{"formula": "SnBeP2", "sg": "I-42d", "xc": "DFT-HSE06", "computed min. direct gap [eV]": 1.74, "computed Eg (with SOC) [eV]": 1.60, "mass per unit volume [g/cc]": 4.00, "energy above the convex hull of competing phases [meV/atom]": 14}
{"formula": "Np2NaF7", "sg": "C2/m", "xc": "DFT-HSE06", "computed min. direct gap [eV]": 3.36}
{"formula": "alpha-uranium trioxide", "sg": "P-3m1", "case": "nonmagnetic calculation", "xc": "DFT-HSE06", "computed min. direct gap [eV]": 3.41, "mass per unit volume [g/cc]": 9.50, "measured": "UO3 (P21): band gap 2.17 eV (experimental value quoted from Idriss); UO3 (UO3(I), hexagonal, P-3m1): density 8.34 g/cm³ (calculated from X-ray cell, X-ray diffraction)"}
{"formula": "SnRb2Te2Se", "sg": "P-1", "xc": "DFT-HSE06", "computed min. direct gap [eV]": 2.31, "computed Eg (with SOC) [eV]": 2.15, "computed smallest same-k valence-to-conduction gap with SOC [eV]": 2.18}
{"formula": "Cu2BaTe2Se6", "sg": "P-1", "xc": "DFT-HSE06", "computed min. direct gap [eV]": 0.56, "computed Eg (with SOC) [eV]": 0.41, "computed smallest same-k valence-to-conduction gap with SOC [eV]": 0.57}
{"formula": "PbCdOCl2", "sg": "P21/c", "xc": "DFT-HSE06", "computed min. direct gap [eV]": 4.37, "computed Eg (with SOC) [eV]": 4.20, "computed smallest same-k valence-to-conduction gap with SOC [eV]": 4.20}
{"formula": "half-Heusler LiZnAs", "sg": "F-43m", "xc": "GW (G0W0 from r²SCAN)", "computed min. direct gap [eV]": 1.71, "QP renormalization factor Z_VBM": 0.78, "Z_CBM": 0.79, "computed Eg (with SOC) [eV]": 1.62, "computed smallest same-k valence-to-conduction gap with SOC [eV]": 1.62, "measured": "band gap 1.51 eV, band gap 1.51 eV (300 K, optical absorption edge)"}
{"formula": "Nb4Ba5O15", "sg": "P-3m1", "xc": "RPBE", "computed min. direct gap [eV]": 2.77, "measured": "smallest direct gap 3.9 eV (powder, diffuse reflectance)"}
{"formula": "ScPdCaO4", "sg": "C2/c", "xc": "DFT-HSE06", "computed min. direct gap [eV]": 2.24}
{"formula": "Lu2Si2O7", "sg": "P21/c", "xc": "DFT-HSE06", "computed min. direct gap [eV]": 6.71, "measured": "Lu2Si2O7 (C2/m): optical gap 7.15 eV (10 K, exciton peak in synchrotron VUV luminescence excitation)"}
{"formula": "CoMn4O8", "sg": "C2/m", "xc": "DFT-HSE06", "computed min. direct gap [eV]": 1.89}
{"formula": "C5H8ClN3", "sg": "C2/m", "xc": "r²SCAN+rVV10", "computed min. direct gap [eV]": 3.09}
{"formula": "LiFeS2O8", "sg": "P21", "xc": "DFT-HSE06", "computed min. direct gap [eV]": 3.52}
{"formula": "BiEu4I5", "sg": "C2/m", "xc": "DFT-HSE06", "computed min. direct gap [eV]": 1.54}
{"formula": "PaFe2MgO6", "sg": "R3", "xc": "DFT-HSE06", "computed min. direct gap [eV]": 3.09, "computed Eg (with SOC) [eV]": 1.84}
{"formula": "Cs2CoPd3F12", "sg": "P-1", "xc": "DFT-HSE06", "computed min. direct gap [eV]": 2.03}
{"formula": "NaCaMnO4", "sg": "Cmcm", "xc": "DFT-HSE06", "computed min. direct gap [eV]": 3.75}
{"formula": "ScH2I3", "sg": "P63/mmc", "xc": "DFT-HSE06", "computed min. direct gap [eV]": 2.01, "computed Eg (with SOC) [eV]": 1.99, "computed smallest same-k valence-to-conduction gap with SOC [eV]": 1.99}
{"formula": "PdHgCs2Cl6", "sg": "I4/mmm", "xc": "GW (G0W0 from r²SCAN)", "computed min. direct gap [eV]": 2.19, "QP renormalization factor Z_VBM": 0.69, "Z_CBM": 0.73, "computed Eg (with SOC) [eV]": 2.05, "computed smallest same-k valence-to-conduction gap with SOC [eV]": 2.18}
{"formula": "Ca2SnRuO6", "sg": "P21/c", "xc": "DFT-HSE06", "computed min. direct gap [eV]": 2.04}
{"formula": "sarcopside-type Co3(PO4)2", "sg": "P21/c", "xc": "DFT-HSE06", "computed min. direct gap [eV]": 4.57}
{"formula": "ordered MgTe0.75Se0.25", "sg": "I-42m", "xc": "DFT-HSE06", "computed min. direct gap [eV]": 3.14, "computed Eg (with SOC) [eV]": 2.89}
{"formula": "Ca2PtO4", "sg": "Cmmm", "xc": "DFT-HSE06", "computed min. direct gap [eV]": 3.43, "computed Eg (with SOC) [eV]": 3.17, "computed smallest same-k valence-to-conduction gap with SOC [eV]": 3.47}
{"formula": "HfLi2GeO5", "sg": "P4/nmm", "xc": "DFT-HSE06", "computed min. direct gap [eV]": 6.14}
{"formula": "nitrochlorobenzene", "sg": "P-1", "xc": "r²SCAN+rVV10", "computed min. direct gap [eV]": 3.24}
{"formula": "defect chalcopyrite HgIn2Te4", "sg": "I-4", "case": "on the r2SCAN+rVV10 structure", "xc": "HISS", "computed min. direct gap [eV]": 1.57, "measured": "band gap 0.86 eV (defect chalcopyrite (uncertain), 298 K)"}
{"formula": "AlYGeO5", "sg": "Pbam", "xc": "DFT-r2SCAN", "computed min. direct gap [eV]": 4.83}
{"formula": "ordered Na0.5Li0.5Te0.5S1.5", "sg": "P21/m", "xc": "DFT-r2SCAN", "computed min. direct gap [eV]": 1.43, "computed Eg (with SOC) [eV]": 1.05}
{"formula": "GaYCaSe4", "sg": "Pnma", "xc": "DFT-HSE06", "computed min. direct gap [eV]": 2.93, "computed Eg (with SOC) [eV]": 2.60}
{"formula": "BaZnC2N4", "sg": "Pbca", "xc": "DFT-r2SCAN", "computed min. direct gap [eV]": 4.12}
{"formula": "ordered Zn3Sb0.5As1.5", "sg": "Ia-3", "xc": "HSE06+D3", "computed min. direct gap [eV]": 0.52, "mass per unit volume [g/cc]": 5.89, "energy above the convex hull of competing phases [meV/atom]": 58}
{"formula": "MgAs2", "sg": "I4122", "xc": "DFT-HSE06", "computed min. direct gap [eV]": 1.49}